{"formula": "trigonal TiBaO₃", "sg": "P3̄m1", "xc": "r2SCAN", "remark": "has imaginary modes; without LO-TO splitting", "highest optical phonon frequency at Γ [1/cm]": 764, "experiment": "TiBaO3 (tetragonal perovskite, P4mm): highest zone-centre phonon 520 cm⁻¹ (powder, 300 K, Raman spectroscopy)"}
{"formula": "cubic In₄As₃P", "sg": "P4̄3m", "case": "As 3d5/2 level", "xc": "HSE06", "E_B measured from E_VBM [eV]": 39.71}
{"formula": "majindeite (Mo₃Mg₂O₈)", "case": "Mo-site Ag (AgMo), 1 in 6", "xc": "r2SCAN", "remark": "doubtful: this method may have relaxed the cell to another structure than the given one", "ΔE_sub [eV]": 5.3}
{"formula": "CaSn4Se6", "sg": "P1", "xc": "r²SCAN+rVV10 shifted to the HSE06 gap", "theoretical optical absorption onset relative to E_g [eV]": 0.36, "threshold energy for direct absorption of 10 per micrometer [eV]": 1.40, "α_direct at λ = 589 nm [per μm]": 36, "theoretical maximum power conversion efficiency of a 0.5 μm thick solar cell from direct absorption [%]": 20.6}
{"formula": "monoclinic Zn₃CdTe₄", "sg": "Pm", "xc": "r2SCAN", "lowest Γ-point phonon frequency excluding acoustic modes (imaginary reported as negative) [1/cm]": 33.10, "mean electronic dielectric constant ε_∞": 7.610, "directionally averaged long-wavelength refractive index": 2.759}
{"formula": "hexagonal ZrTiCGe", "sg": "P6̄m2", "xc": "PBEsol", "C33 [GPa]": 282.8, "C44 [GPa]": 117.7, "ν_VRH": 0.235, "polycrystalline longitudinal sound velocity [km s⁻¹]": 6.813, "aggregate shear-wave velocity V_S [km s⁻¹]": 4.011, "Debye temperature (elastic) [K]": 541.8}
{"formula": "trigonal PbAgLiCl₆", "sg": "P3̄1c", "xc": "r²SCAN+rVV10", "electric field gradient (EFG) V_zz at lithium nuclei [×10²¹ V/m²]": -0.013, "asymmetry parameter η of the Li EFG tensor": 0.00, "unsigned quadrupole coupling constant (QCC) of Li [MHz]": 0.013, "highest Li NQR frequency [MHz]": 0.006, "electric field gradient (EFG) V_zz at silver nuclei [×10²¹ V/m²]": -1.76, "asymmetry parameter η of the Ag EFG tensor": 0.00}
{"formula": "orthorhombic FeZrSi", "sg": "Pnma", "xc": "r2SCAN", "modulus of elasticity in shear [GPa]": 97.7, "modulus of elasticity [GPa]": 241, "lateral contraction ratio ν": 0.24, "density [g/cc]": 6.29, "B [GPa]": 152, "universal anisotropy factor A_U": 0.51}